Q: What does a hybrid's calculation of manganese's light (HSE06 ΔSCF on r2SCAN+U's structure, scaled to measurement) give for Cd1 H4 O4 P2 in C2/c, #15?
A: The photon energy of Mn(II) emission is 2.11 eV.